Simulation summary

LDA predicts that TiAu2Al (space group Fm-3m) has a DOS within ~0.2 eV of E_F of 0.579 states/eV per atom.

r2SCAN gives WC-type zirconium monosulfide a formation energy of -1.86 eV atom⁻¹.

r2SCAN predicts that Hf2TaN4 (space group C2/m) has a magnetization M of 0.00 μB/atom.

r2SCAN predicts that LuRuO₄ (space group C2/c, No. 15) has a formation energy of -2.22 eV atom⁻¹.

r2SCAN predicts that TlUO₃ (space group Fd3̄m, No. 227) has a bulk modulus B of 97 GPa.

PBE predicts that VTaC₂ (space group P4/mmm, No. 123) has an a-axis lattice constant of 3.081 Å and a c-axis length of 4.340 Å.

PET-OMat-S (machine-learned potential) gives beta-magnesium silicide (+3% strain applied along the [001] axis) a volume per atom of 21.9 Å³/atom. Experiment gives unstrained Mg2Si (Fm-3m) a volume of 21.34 Å³/atom (diffraction).

PBEsol+D3(BJ) predicts that a sheet of LiBiCl₂Br₂ (space group Cmmm, No. 65) (2-layer) has a cleavage energy E_cl of 0.39 J m⁻².

r2SCAN gives Sr₂TaMoO₆ (space group C2/m, No. 12) a density of 6.99 g/cm3, a formation energy ΔE_cp relative to the most competing phases of 9 meV atom⁻¹ and an E_coh of 6.40 eV atom⁻¹.

LDA gives AuCu3-type MgPd₃ a softest optical mode frequency at q = 0 (negative if unstable) of 143.7 cm^-1.

HSE06 predicts that a sheet of MoSSe (double layer, 180° relative rotation, S facing a hollow of the other layer) has a calculated minimum direct energy gap of 1.621 eV.

r2SCAN+rVV10 predicts that ScZnSi (space group P6̄m2, No. 187) has a density of 4.49 g/cm3, a formation energy ΔE_cp relative to the most competing phases of 47 meV atom⁻¹, an E_coh of 4.14 eV atom⁻¹ and a Fermi-level density of states of 0.41 per eV per atom.

PBEsol gives Al₂BAs₃ (space group P3m1, No. 156) an a-axis lattice constant of 3.802 Å, a c-axis length of 9.508 Å, a density of 4.040 g/cm3, a mean distance to the closest neighbouring atom of 2.267 Å, a minimum distance from Al to its nearest neighbors of 2.390 Å and a maximum distance from Al to its first-shell neighbors of 2.467 Å.

PBEsol gives TaWAl₆ (space group Cmmm, No. 65) (remark: without LO-TO splitting) a top zone-centre optical mode of 399 cm^-1.

r2SCAN gives MgAl₃ZrN₅ (space group R3m, No. 160) a magnetization M of 0.00 μB/atom.

HSE06 gives RbTlF₂ (space group R3̄m, No. 166) a calculated band gap of 4.63 eV.

PBEsol+DMFT at 600 K with a fixed double counting, paramagnetic gives full-Heusler Co₂MnGa (double counting: fixed, kelvin: 600) a DMFT-calculated electronic gap of the paramagnet of 0.0 eV, a largest PM-state long-lived site magnetic moment along one axis calculated with DMFT of 3.3 μB and a maximum root-mean-square z component of the instantaneous local moment in DMFT of 3.50 μB. Experimentally, Co2MnGa (Fm-3m) has a band gap of 0 eV (a metal, no gap).

PBE+D4 predicts that defect chalcopyrite cadmium gallium telluride (constrained to the CdIn₂Te₄ lattice) has a calculated band gap of 0.91 eV.

effective-mass theory with HSE06 parameters and dopant level predicts that GaAs doped with germanium to a concentration of 1.5×10¹⁴ cm⁻³ at a strain of +0.6% (remark: the next with an even envelope) has an energy splitting to the next level of 20.1 meV.

r2SCAN+rVV10 gives BaSiOS2 (space group P21) a calculated band gap of 3.80 eV.

PBE gives HfSe (space group P6₃/mmc, No. 194) a magnetization M of 0.00 μB/atom.

r2SCANh gives BeTiN₂ (space group P2₁/c, No. 14) a calculated smallest direct band-gap energy E_g,dir of 2.98 eV and a density of 3.82 g/cm3.

r2SCAN+rVV10 predicts that Sr5Cu2F12 (space group P4/mmm) has a volume per atom of 15.7 Å³/atom.

HSE06@PBE gives a sheet of AgP2BiSe6 (space group R-3) (2 layers) a surface electron affinity χ of 3.72 eV.

PET-OMat-S (machine-learned potential) predicts that Ca₂PCl (space group R3̄m, No. 166) (remark: without LO-TO splitting) has a top zone-centre optical mode of 266 cm^-1.

r2SCAN predicts that LiBaAs (space group P-6m2) has a volume per atom of 27.2 Å³/atom.

HSEsol gives Cs₂CaBr₄ (space group I4/mmm, No. 139) a formation energy of -2.10 eV atom⁻¹.

mBJ gives Ge₃SiO₈ (space group C2/m, No. 12) a calculated minimum direct energy gap of 3.619 eV.

HSE06 predicts that zinc-blende ZnS (space group F-43m) (-2.4% uniaxial strain along [111]) has a calculated minimum direct energy gap of 3.403 eV. When unstrained ZnS (sphalerite, F-43m) is measured, the band gap is 3.6 eV (at Γ).

a study of an altermagnet's splitting in HSE06 (with r2SCAN's k-mesh correction) predicts that Fe2GeS4 (space group Pmn21) has a HSE06 mean altermagnetic band splitting of 0.030 eV.

G0W0 with spin-orbit coupling gives RbBr3 (space group R-3m) a calculated band gap of 4.17 eV.

r2SCAN predicts that Li₃RuZn₂ (space group P4/mmm, No. 123) has a bulk modulus B of 25 GPa.